hybrid HSE06, Reuss's bound at 300 K predicts that calcium-ferrite-type Cr2CaO4 has a Reuss bulk modulus BR at 300 K (HSE06) of 186.6 GPa. When Cr2CaO4 (Pnma) is measured, the bulk modulus is 183 GPa (295 K, synchrotron X-ray diffraction to 16.2 GPa).